First-principles data

Task: estimate the r2SCAN result for alpha-Np(010) surface (Np-terminated, with Np beneath).
Answer: mean of the two principal surface stresses (tension positive) 1.9 N/m

Q: What does r2SCAN+rVV10 give for GdNHBr (P63mc)?
A: The average Bader volume of Gd is 16.5 Å³, the average Bader volume of N is 17.6 Å³, the average Bader volume of H is 3.4 Å³ and the average Bader volume of Br is 32.5 Å³.

Q: What does r2SCAN shifted to the HSE06 gap give for BaLuCuSe₂S (Cmcm)?
A: The refractive index n (λ → ∞) is 2.52, the ε∞ is 6.34, the refractive index at 589 nm is 2.69, the long-wavelength refractive-index anisotropy is 0.059, the birefringence value (Δn) at λ = 589 nm is 0.067 and the absorption threshold for vertical transitions at α = 1 μm⁻¹ is 2.59 eV.

Task: estimate the r2SCAN+rVV10 result for Y₅Te₄Se (I4/mmm).
Answer: electronic density of states at the Fermi level N(EF) 0.45 per eV per atom

Task: estimate the r2SCAN result for scheelite-type PbWO4 (I41/a).
Answer: E_f -2.08 eV atom⁻¹
In the lab, PbWO4 (I41/a) shows a formation enthalpy of -268.1 kcal/mol, or -1.938 eV/atom (stolzite).

Task: estimate the r2SCAN result for HoNiAl(213̄0) surface (P6̄2m) (without spin polarization).
Answer: specific surface energy 1.58 J/m2

Q: What does HSE06+SOC give for holes in Ba₂SiP₂ (P2₁/c)?
A: The largest ratio of power factor to scattering time at 300 K with a thermopower of at least 100 μV/K in magnitude is 3.4 ×10¹⁰ W/(m K² s).

Q: What does SG4 give for Mo2C (P-3m1) (on the lattice of Ta2C)?
A: The ρ0λ within the basal plane is 9.016 10⁻¹⁶ Ω m² and the product of resistivity and electron mean free path along the c direction is 6.406 10⁻¹⁶ Ω m².

Task: estimate the HSE06 result for KMo5O13 (P21).
Answer: maximum magnitude of the atomic-sphere moment μ(Mo) 0.95 Bohr magnetons

Task: estimate the r2SCAN+rVV10 result for CaScSb (I4/mmm).
Answer: slope of ln(magnetic moment) vs. ln(volume) 0.21 and modulus of hydrostatic compression 53.7 GPa

Task: estimate the r2SCAN result for 4H-SiC (0001) contacted by MgY.
Answer: interfacial energy 0.95 J/m2

Q: What does r2SCAN give for YSc5Al6 (Immm)?
A: The incompressibility is 78 GPa.

Task: estimate the r2SCAN result for Mg6GaAl (P4/mmm) (remark: doubtful: the k-mesh, or the interpolation on it, may be too coarse).
Answer: density of states within about 0.2 eV of the Fermi energy 0.371 states/eV per atom

Q: What does r2SCAN give for PdPt2B (Imma)?
A: The unscreened free-electron (Drude) plasma energy is 4.97 eV, the minimum unscreened plasma energy over polarizations is 4.33 eV, the plasmonic quality factor −ε1/ε2 at 633 nm is 0.20, the solar absorptance at zero transmittance is 39 %, the light transmittance τv of a 10 nm layer is 26 % and the spectral width of the indefinite-permittivity range is 0.00 eV.

Q: What does r2SCANh give for BiNbO4 (Cc)?
A: The atomic volume is 13.8 Å3/atom.
As measured, BiNbO4 (P-1) has a volume of 13.55 Å³/atom (diffraction).

Task: estimate the r2SCAN result for Sr₂ScHO₃ (P4/nmm).
Answer: principal EFG component Vzz at the Sc site 5.68 ×10²¹ V/m², (Vxx − Vyy)/Vzz at the Sc site 0.00, magnitude of the Sc quadrupole coupling constant 30.2 MHz, position of the highest-frequency peak in the scandium NQR spectrum 6.47 MHz, principal EFG component Vzz at the H site 0.149 ×10²¹ V/m² and (Vxx − Vyy)/Vzz at the H site 0.00